DFT results

r²SCAN gives PtAuO4 (R-3m) (remark: the magnetic order is undecided) a net magnetization of 0.2 μB per atom. r2SCAN+rVV10 gives rhombohedral Sb2Se2Te (R-3m, #166) a computed smallest valence-to-conduction band gap at the same k-point of 0.553 eV. PBEsol gives trigonal In2NP (P3m1, #156) (at 1.5 GPa) (remark: without LO-TO splitting) a top zone-centre optical mode of 531 cm^-1. r2SCAN+U predicts that MgCoTi(PO4)3 (R3c) has a net magnetization of 0.0 μB per atom. r²SCAN gives trigonal V2SnBaO8 (P-3, #147) (at T = 300 K) a κ_L of 1.2 W/mK, a monoisotopic lattice thermal conductivity of 1.2 W/mK, a phonon thermal conductivity for a grain size of 100 nm of 1.2 W/mK, a lattice contribution to the thermal diffusivity of 0.62 mm²/s and a heat capacity at constant volume (C_v) of 1.98 MJ/(m³ K). r²SCAN gives orthorhombic Ru2CaB6 (Immm, #71) a colour parameter L* of 77, a CIELAB a* (+ red, − green) of 0.00, a color parameter b* of 10 and a C*_ab of 10. HSE06 gives CrNbS5 (P21/m) a computed energy band gap of 0.0 eV. r²SCAN gives HfFe6Ge6 (Immm) an average volume of hafnium atoms by Bader partitioning of 13.9 Å³, an average volume of iron atoms by Bader partitioning of 11.3 Å³ and an average volume of germanium atoms by Bader partitioning of 16.3 Å³. r²SCAN predicts that triclinic NbZrLi4Te2O12 (P1, #1) has a Fermi-level DOS including spin-orbit effects of 0.12 per eV per atom. r2SCAN+rVV10 predicts that a (021)-oriented monoclinic Sb2Se3 surface (P2_1/c, #14) (outermost layer 2 Se, subsurface Sb, from the bulk band edges) has a valence band maximum below the vacuum level of 5.8 eV. Measurements on Sb2Se3 (orthorhombic, Pbnm setting, Pnma) find a surface ionisation energy of 5.13 eV ((100) face, XPS valence band edge and secondary electron cut-off). BEEF-vdW predicts that alunite (KAl3S2O14H6) has a ΔH_f of -1.8 eV/atom. In experiments on KAl3S2O14H6 (R-3m), the formation enthalpy is -5169.8 kJ/mol, or -2.0608 eV/atom (alunite, 298 K, synthetic, almost stoichiometric). r2SCAN+rVV10 gives an Aea2 Si2CN4(100)/Ia-3 In2O3(100) junction an ideal work of separation (W_sep) of 1.73 J/m^2, a smallest cross-interface atomic separation of 1.57 Å and a potential step due to the interface dipole of -0.04 eV. r2SCAN+U predicts that triclinic FeMg10O11 (P-1, #2) has a C24 of 3.4 GPa, a C25 of -8.5 GPa, a C26 of 16.4 GPa, a C34 of 1.6 GPa, a C35 of 17.1 GPa and a C36 of -4.7 GPa. r²SCAN predicts that Fr2Au2Tl (C2/c) has a Fr-site V_zz of -19.5 ×10²¹ V/m², an EFG asymmetry parameter η at the Fr site of 0.91 and a Tl-site V_zz of 7.38 ×10²¹ V/m². r²SCAN predicts that S_Ge-B_Ge in Ge has a lowest energy found relative to the nearest-neighbour configuration for defects 4.01 Å apart in charge state +1 of -0.12 eV, a lowest energy found relative to the nearest-neighbour configuration for defects 4.71 Å apart in charge state +1 of -0.06 eV and a lowest energy found relative to the nearest-neighbour configuration for defects 5.68 Å apart in charge state +1 of 0.02 eV. r²SCAN gives MgTi3N4 (Cmmm) a proportion of the positive part of the thermal expansion coefficient α at 300 K cancelled by phonons with Grüneisen parameter γ < 0, from the r2SCAN functional of 0.00 % and a r2SCAN full-QHA average linear CTE at 300 K of 8.3 ×10⁻⁶ K⁻¹. HSE06 predicts that Fr2LiLuI6 (Fm-3m) has a computed energy band gap of 4.3 eV. optB88-vdW predicts that monoclinic SbNS (P2_1/c, #14) has an effective mass of electrons of 0.69 m₀. HSE06 predicts that triclinic C16H16O2S (P-1, #2) has a computed minimum vertical gap between the valence and conduction bands of 3.49 eV and a bandgap calculated with spin–orbit coupling (SOC) of 3.43 eV. r2SCAN+rVV10 predicts that monoclinic SiTe2 (P2_1/c, #14) (at T = 600 K) has a median group velocity of heat-carrying phonons along the direction of highest thermal conductivity of 0.96 km s⁻¹ and a median phonon lifetime (heat-carrying modes, κ_max direction) of 6.4 ps. r²SCAN predicts that hexagonal GaZnLa (P6_3/mmc, #194) (remark: has imaginary modes; without LO-TO splitting) has a top zone-centre optical mode of 192 cm^-1. PBEsol+DMFT gives tetragonal Rh2Sr2GeSi (P4mm, #99) ((001) biaxial strain, ε = -3%) a long-time d-shell moment in the paramagnet (maximum over sites) of 0.017 μB, a maximum short-time (τ = 0) d-shell moment of 1.143 μB and a QP mass enhancement of 1.024. LDA predicts that tetragonal Y5Te (P4/mmm, #123) has an average DOS within approximately ±0.2 eV of the Fermi level of 1.496 states/eV per atom. r2SCAN+rVV10 gives rhombohedral HfPu3Na4Te8 (R-3m, #166) a volume per atom of 31 A^3/atom. r2SCAN with HSE06 band edges predicts that a V_O center in monoclinic Pb2NbO8Se2Cl (P2_1, #4) (site at 0.33 0.51 0.76, multiplicity 2, Wyckoff letter a) (remark: further charges may be stable) has a zero-phonon energy for hole capture at a centre of charge 0 of 2.15 eV, a relaxation energy E_rel (hole capture, initial charge 0) of 0.98 eV, an average phonon energy for hole capture in charge state 0 of 55 meV, a classical barrier for nonradiative hole capture in charge state 0 of 0.35 eV, a PL band maximum ħω_max for radiative capture of a VBM hole in charge state 0 of 1.17 eV and an emission FWHM at 300 K for hole capture in charge state 0 of 0.62 eV. r2SCAN + SOC gives p-type transport in monoclinic BiHSe2O6 (Cc, #9) a maximum PF/τ at 300 K of 10 ×10¹⁰ W/(m K² s), a maximum PF/τ at 600 K of 12 ×10¹⁰ W/(m K² s) and a maximum PF/τ at 900 K of 13 ×10¹⁰ W/(m K² s). r2SCAN+rVV10 gives C20H30Cl2O2P2Pt (P-1) an electron DOS effective mass of 6.1 m₀, an electron effective density of states (Nc) at 300 K of 3.8e+20 per cm³, an energy separation to the next conduction band of 0.36 eV, a m_h of 12 m₀, a m_h* (DOS) of 12 m₀ and an effective density of states at the valence band edge at 300 K of 1e+21 per cm³. r2SCAN+rVV10 predicts that monoclinic SnBa2Rb4Sb4 (Cc, #9) has a number of electrons in occupied 5p states per Sn atom of 2.6, a number of electrons in occupied 5s states per Sb atom of 1.7, an occupied Sb 5s band center relative to the valence band maximum of -8.02 eV, a number of electrons in occupied 5p states per Sb atom of 4.5 and an occupied Sb 5p band center relative to the valence band maximum of -1.03 eV. r²SCAN gives a Pb_Mg center (3-fold site) in rhombohedral Mg7Ba6 (R-3m, #166) (1 out of 14) a substitutional energy of -1.2 eV. r2SCAN with HSE06 band edges predicts that a Sr_Ba center in rhombohedral WSrBa2O6 (R-3, #148) has a transition level (0/2+) above E_v of 0.94 eV and a transition level (0/2+) below E_c of 3.50 eV. r²SCAN gives Mg3Au4Zn (P4/mmm) a room-temperature resistivity of 8 uOhm cm. SCAN predicts that ZrRhBi (F-43m) has a volume per atom of 22 A^3/atom.